| Compound | Space group | Theory | Result | measured |
|---|---|---|---|---|
| tetragonal MgZnO₂ | P4̄m2 | HLE16 | computed direct band gap 4.000 eV | MgZnO2 (alloy, P63mc): band gap 4.5 eV (film) |
| TiNi5 | C2/m | r²SCAN | length of lattice vector a 7.936 Å; b 3.530 Å; cell length c 5.009 Å; D_calc 8.526 g/cc; ⟨dNN⟩ 2.469 Å; lattice angle β of the conventional cell 108.7 ° | - |
| tetragonal Co₃AlO₆ | I4₁/amd | r²SCAN | D_calc 5.34 g/cc; formation energy with respect to competing phases 65 meV per atom; cohesive energy of the solid 5.24 eV atom⁻¹ | - |
| orthorhombic SrYGe₃ | Cmcm | r²SCAN | average interband ε₂ between 800 and 2500 nm 25 | - |